Simulation summary

crystal	symmetry	system	theory	remark	result	experiment
YPdAuAg	I-4m2	-	WC	-	theoretical energy gap 0.00 eV	-
Li$_{2}$ScNpTe$_{4}$	P2/m	-	r²SCAN+rVV10 shifted to the HSE06 gap	-	theoretical absorption onset energy minus bandgap 0.08 eV; direct-transition absorption onset at α = 10 × 10⁴ cm⁻¹ 1.74 eV; direct absorption coefficient at 589 nm 17 per μm; ideal solar conversion efficiency of a 0.5 micron thick PV cell without phonon-assisted absorption 25.4 %	-
VNi	P4/mmm	-	r2SCAN	-	modulus of rigidity 92 GPa; modulus of elasticity 243 GPa	-
Ca2Pt4CuGa3	P-4m2	-	r2SCAN	-	ρλ product along the least favorable axis 19.3 ×10⁻¹⁶ Ω m²	-
HfNi$_{4}$Al$_{3}$	R-3m	-	r2SCAN	-	N(E$_{F}$) with SOC 0.53 per eV per atom; E$_{coh}$ with spin-orbit coupling 4.99 eV/atom	-
dicobalt nitride (Co$_{2}$N)	Pnnm	(010) slab, terminated by a half-occupied layer of N over Co	r2SCAN	-	atom-projected moment m of the Co atoms closest to the surface 1.42 μB	-
Cu3GeS4	I-42m	-	Meep, on r²SCAN	-	wire-grid extinction ratio (ER) at λ = 365 nm 9.7 dB; TM transmittance of the wire-grid polarizer at 365 nm 79 %	-
TaNiAs	Pnma	-	r²SCAN + SOC	The undoped crystal's own electrons and holes change the coefficient by 10 μV/K or more up to 10²¹ per cm³ at 300 K, up to 10²¹ at 600 K and up to 10²¹ at 900 K, and the second set's often at heavier doping and lower temperature too. Those values hang on the overlap, and on giving electrons and holes the same relaxation time. r2SCAN can close a real gap. HSE06 gives these bands no gap	relaxation-time-normalized electrical conductivity of the undoped crystal at room temperature 47 ×10¹⁸ per Ω m s; relaxation-time-normalized electrical conductivity of the undoped crystal at 600 K 62 ×10¹⁸ per Ω m s; relaxation-time-normalized electrical conductivity of the undoped crystal at 900 K 81 ×10¹⁸ per Ω m s	-
FeTa2S6	Cm	holes	r²SCAN + SOC	The undoped crystal's own electrons and holes change the coefficient by 10 μV/K or more up to 10¹⁸ per cm³ at 900 K, and the second set's often at heavier doping and lower temperature too. Those values hang on the gap, and on giving electrons and holes the same relaxation time. r2SCAN usually makes a gap too narrow	600 K Seebeck coefficient when doped to 1e+18 carriers per cubic centimeter 723 uV/K; 600 K Seebeck coefficient when doped to 1e+19 carriers per cubic centimeter 524 uV/K; 600 K Seebeck coefficient when doped to 1e+20 carriers per cubic centimeter 327 uV/K; 600 K Seebeck coefficient when doped to 1e+21 carriers per cubic centimeter 143 uV/K	-
tetragonal YSi2(101) on a Cu2ZnGeS4(110) substrate	-	-	r²SCAN+rVV10	this method failed a lab check: work of separation	interface separation energy 1.83 J m⁻²	-
W$_{2}$Co$_{21}$B$_{6}$(111) slab	Fm-3m	-	r2SCAN	-	WF 4.52 eV	-
ZnWO4	P2/c	Sc substituting for Zn, 25% Sc	PBEsol	doubtful: the moment doesn't fit the electron count, so bands are partly filled on this k-mesh	net magnetic moment of the simulation cell (spin only) 0.771 μB; maximum site-projected spin moment 0.108 μB	-
BaPd$_{5}$	P6/mmm	-	r2SCAN	-	modulus of rigidity 42 GPa; modulus of elasticity 112 GPa	-
Sc$_{3}$Rh$_{2}$Ga$_{4}$	C2/m	-	r2SCAN	-	elastic constant C$_{44}$ 44.2 GPa; elastic constant C$_{55}$ 69.0 GPa; elastic constant C$_{66}$ 55.0 GPa; elastic constant C$_{15}$ -22.4 GPa; elastic constant C$_{25}$ -30.5 GPa; elastic constant C$_{35}$ -9.1 GPa	-
BiRe2O6	C2/c	-	r2SCAN	-	bismuth 6s density of states at the Fermi energy per eV per bismuth atom 0.003; bismuth 6p density of states at the Fermi energy per eV per bismuth atom 0.074; rhenium 5d density of states at the Fermi energy per eV per rhenium atom 0.80; oxygen 2p density of states at the Fermi energy per eV per oxygen atom 0.088	-
RbSrPu$_{2}$I$_{8}$	P2/m	-	r²SCAN+U	-	magnetic moment per atom 0.92 Bohr magnetons per atom	-
FrIO$_{3}$	R3m	-	r2SCAN	-	convex hull distance ΔE$_{hull}$ 0.0 meV per atom; ρ$_{calc}$ 6.09 g cm⁻³; formation energy per atom including spin-orbit coupling -0.971 eV/atom	-
W2NiIr3Co2	Pm	-	r2SCAN	-	B$_{0}$ 335 GPa	-
Ca$_{2}$Cu$_{4}$SeS$_{3}$	Cm	-	LDA	-	theoretical energy gap 1.06 eV	-
TiSn$_{4}$S$_{8}$Se$_{2}$	C2/m	-	r²SCAN+D3(BJ)	-	cell volume per atom 23.0 Å3/atom	-
ordered In$_{0.75}$Ga$_{0.25}$Se	R3m	-	evGW0@PBEsol	-	theoretical energy gap 1.15 eV	-
ZrIrSi	Pnma	-	r2SCAN	-	imaginary part of the interband dielectric function at 3 eV 15; imaginary part of the interband dielectric function at 5 eV 10	-
Sr$_{2}$SiTe$_{2}$S$_{2}$	P2$_{1}$/m	T/K = 300	r²SCAN+rVV10	-	third-order anharmonic force in classically sampled thermal configurations as a percent of the harmonic force 18; 4ph percentage of the scattering rate of heat-carrying modes 12; percentage of lattice thermal conductivity from wave-like tunnelling 11	-
NiGeIrO6	P-31c	193Ir Mössbauer spectrum	r2SCAN	-	Ir isomer shift δ (vs. Ir metal) 0.67 mm/s	-
RbNaThBr$_{6}$	P-31c	-	HSE06	-	theoretical energy gap 5.73 eV	-
sulvanite Cu$_{3}$VS$_{4}$	-	temperature: 300	r²SCAN+rVV10	-	r2SCAN Boltzmann-transport lattice thermal conductivity κ$_{l}$ along the best-conducting direction at room temperature 10.75 W/m·K; r2SCAN-BTE orientationally averaged lattice thermal conductivity at room temperature in the isotopically pure limit 10.86 W/m·K; 4-phonon to total scattering rate ratio for heat-carrying modes (phonon BTE, r2SCAN, 300 K) 14.0 %; κ-weighted median phonon MFP (r2SCAN, BTE, 300 K) 172.6 nm; r2SCAN phonon thermal conductivity in the a direction at room temperature from Boltzmann transport theory 10.75 W/m·K; b-axis lattice thermal conductivity at room temperature from the Boltzmann transport equation with r2SCAN 10.75 W/m·K	-
NaLi$_{2}$AsO$_{4}$	Pmn2$_{1}$	-	r2SCAN	-	high-frequency dielectric constant 2.59; ε$_{ion}$ 3.25; refr. index 1.61; birefringence 0.014; normal-incidence reflectivity from ε$_{∞}$ 0.054; electronic polarizability α$_{e}$ 7.52 Å³ per formula unit	-
ScYO$_{3}$ on top of 4H-SiC	-	-	dielectric-dependent PBE0	a learned potential made the glass	theoretical energy gap of the insulator 5.881 eV	-
La$_{2}$Pd$_{2}$Ga$_{3}$	C2/m	-	r2SCAN	-	formation energy -0.79 eV/atom	-
BaPbZr$_{2}$O$_{6}$	Imm2	-	HSE12	-	theoretical smallest direct gap 5.559 eV	-
AgInS2	R-3m	Ag vacancy, in the growth that favours it most	r²SCAN with HSE06 band edges	-	formation energy with the Fermi level at midgap 0.26 eV	-
niobium monoarsenide (NbAs)	I4$_{1}$md	-	HSE06	-	theoretical energy gap 0.00 eV	band gap = 0 eV (a metal, no gap)